HgCdMgTe$_3$ (space group Imm2, No. 44) was studied in r2SCAN meta-GGA, where its softest optical mode frequency at q = 0 (negative if unstable) equals 25.41 cm⁻¹, its isotropic average of the lattice thermal conductivity tensor at 300 K equals 1.365 W/(m K) and its κ$_l$,avg (300 K, no isotope scattering) equals 1.379 W/(m K).

Within r2SCAN meta-GGA, KHSeO$_3$ (space group P$\bar{1}$, No. 2) is found to have a square root of the per-axis mean-square displacement (MSD) of K at 298 K of 0.143 Å, a square root of the per-axis mean-square displacement (MSD) of H at 298 K of 0.177 Å, a square root of the per-axis mean-square displacement (MSD) of Se at 298 K of 0.123 Å and a square root of the per-axis mean-square displacement (MSD) of O at 298 K of 0.148 Å.

Within r2SCAN meta-GGA, NH$_4$RbBr$_2$ (space group I4$_1$/amd, No. 141) is found to have a computed electronic band gap of 4.65 eV.

Within BEEF-vdW, Tl3ClBr2 (space group Immm) is found to have a volume per atom of 39.6 Å3/atom.

MgCa$_2$Sr$_2$ (space group I4/mmm, No. 139) was studied in r2SCAN meta-GGA, where its phonon cutoff energy equals 21 meV.

Within r2SCAN meta-GGA, the alpha-GdB$_3$O$_6$ (11$\bar{1}$) surface (terminated by B (out of BO) over half a layer of O, B, O (out of BO) and O) is found to have an onset of empty surface states below the bulk CB edge of 0.51 eV and a mean in-plane tensile surface stress of 0.6 N/m.

C13H8ClF2NO (space group P-1) was studied in r2SCAN + SOC, where its magnitude of the valence-band spin splitting equals 0.00 meV, its valence-band spin-splitting coefficient α equals 0.00 eV Å, its conduction band spin-splitting energy equals 0.00 meV and its spin-splitting strength α in the conduction band equals 0.00 eV Å.

Within r2SCAN+rVV10, Rb2PbBi2 (space group C2/m) is found to have a mean Rb Bader volume of 31.1 Å³, a mean Pb Bader volume of 39.5 Å³ and a mean Bi Bader volume of 50.2 Å³.

Experiment gives unstrained TaYO4 (C2/c) a band gap of 5.0 eV (transmittance). Within TASK, M'-type TaYO$_4$ (biaxial ε$_∥$ = -2%, (100) plane) is found to have a computed direct gap E$_g$,dir of 5.522 eV.

InB$_3$AsPSb$_2$ (space group P1, No. 1) was studied in r2SCAN meta-GGA, where its mean nearest-neighbour (NN) distance of arsenic for a coordination number of 3 equals 2.151 Å.

ZrBa$_2$S$_4$ (space group I4/mmm, No. 139) (structure relaxed with r2SCAN+rVV10) was studied in r2SCAN0, where its computed minimum direct band gap equals 2.42 eV.

Within r2SCAN+rVV10, Rb$_2$CsHTe (space group P4/mmm, No. 123) is found to have a V$_{zz}$(Te) of 6.37 ×10²¹ V/m² and a Te-site field-gradient asymmetry parameter of 0.00.

alpha-Ga2O3 (space group R-3c) was studied in derived from HSE06, and from the study of self-trapping (r2SCAN, with the carrier's self-interaction removed), with any spin-orbit correction, where its computed bandgap with any SOC correction, minus the depth of the hole polaron level equals 2.84 eV.

Within r2SCAN meta-GGA, GaInZn$_3$N$_4$ (space group P6$_3$cm, No. 185) is found to have a volume per atom of 12.4 Å3/atom.

Within r2SCAN meta-GGA, FeCaOS (space group P6$_3$mc, No. 186) (remark: has imaginary modes; without LO-TO splitting) is found to have a highest-frequency Γ mode without LO–TO splitting of 670 cm⁻¹.

The neutral S vacancy (V$_\text{S}$) (site 3 of 4) in K$_2$B$_2$S$_7$ (space group P$\bar{1}$, No. 2) (44-atom simulation cell) was studied in HSE06 hybrid DFT, where its computed width of the largest electronic gap close to E$_F$ equals 3.666 eV and its computed ε(lowest unoccupied) − ε(highest occupied) equals 3.666 eV.

Ni$_3$Sn$_4$(001) (C2/m) on an InAs(100) (F$\bar{4}$3m) substrate was studied in r2SCAN+rVV10, where its smallest cross-interface atomic separation equals 2.24 Å and its interface dipole (ID) equals -0.995 eV.

Within r2SCAN + SOC, K2PS5 (space group P-1) is found to have a magnitude of the valence-band spin splitting of 0.00 meV, a valence-band spin-splitting coefficient α of 0.00 eV Å, a conduction band spin-splitting energy of 0.00 meV and a spin-splitting strength α in the conduction band of 0.00 eV Å.

Gd(OH)2Br (space group P21/m) was studied in r2SCAN+rVV10, where its magnitude of the Br quadrupole coupling constant equals 63.2 MHz and its highest-frequency Br NQR line equals 34.7 MHz.

Within r2SCAN+U, A-site-ordered BaPrMn2O6 is found to have a bulk modulus K of 177 GPa.

Within HSE06 hybrid DFT, an Au self-interstitial (Au$_\text{i}$) in AuAgO$_2$ (space group P2$_1$/c, No. 14) (remark: further charges may be stable) is found to have a (+/0) defect level above the top of the valence band of 1.73 eV and a (+/0) defect level below the bottom of the conduction band of 0.08 eV.

Within r2SCAN+rVV10, PtNiTe$_3$ (space group R$\bar{3}$m, No. 166) is found to have a C$_{abs}$/V of a small sphere in water (400–700 nm) of 17 μm²/μm³ and a C$_{abs}$/V of a small sphere in water (700–1350 nm) of 4.8 μm²/μm³.

Within DFT (PBEsol), rock-salt TiN (space group Fm-3m) is found to have a near-Fermi-level density of states (DOS, window half-width ≈ 0.2 eV) of 0.401 states/eV per atom and an average Fermi velocity of 7.327 10⁵ m/s.

Within PET-MAD-S 1.6 (machine-learned potential), Bi$_2$SnHf$_6$ (space group P$\bar{6}$2m, No. 189) (P$\bar{6}$2m ordered phase, 42% dissimilar pairs) is found to have a formation enthalpy of -0.19 eV/atom.

Li$_3$PSe$_4$ (space group I$\bar{4}$2m, No. 121) was studied in r2SCAN+D3(BJ), where its volume per atom equals 22.3 Å3/atom.

Within r2SCAN meta-GGA, Au (space group R-3m) is found to have a mean imaginary part of the interband dielectric function from 800 to 2500 nm of 0.00.

Within r2SCAN+rVV10, Hf$_2$S(0001) (P6$_3$/mmc) on an OsP$_2$(010) (Pnnm) substrate is found to have a smallest cross-interface atomic separation of 2.50 Å and an interface dipole (ID) of -0.543 eV.

Y2Zn5Ga (space group Cmcm) was studied in r2SCAN meta-GGA, where its V$_{zz}$(Ga) equals -0.35 ×10²¹ V/m², its Ga-site field-gradient asymmetry parameter equals 0.59, its magnitude of the Ga quadrupole coupling constant equals 1.44 MHz and its highest-frequency Ga NQR line equals 0.759 MHz.

Y$_2$GeCl$_2$ (space group P$\bar{3}$m1, No. 164) was studied in r2SCAN+rVV10, where its layer thickness d (between outermost atomic centres) equals 6.35 Å, its lattice strain on going from bulk to free-standing monolayer equals -0.3 %, its interlayer distance in the bulk crystal equals 9.14 Å and its shortest distance between atoms in adjacent layers equals 3.67 Å.

Mg$_5$HgS$_4$Te$_2$ (space group R3, No. 146) was studied in DFT (PBEsol), where its softest optical mode frequency at q = 0 (negative if unstable) equals 39.21 cm⁻¹, its ⟨ε$_∞$⟩ equals 5.448 and its zero-frequency electronic refractive index (directional average) equals 2.334.

Hf3IrSi3 (space group C2/m) was studied in r2SCAN meta-GGA, where its electronic DOS at the Fermi energy equals 0.42 per eV per atom.

InSbF$_6$ (space group C2/m, No. 12) (applied [100]–[010] shear of +1.5%) was studied in r2SCAN meta-GGA, where its avg. NN distance r$_{NN}$ equals 2.098 Å, its shortest center-to-vertex distance in the Sb coordination polyhedron equals 2.191 Å and its largest Sb–ligand distance in the first coordination shell equals 2.200 Å.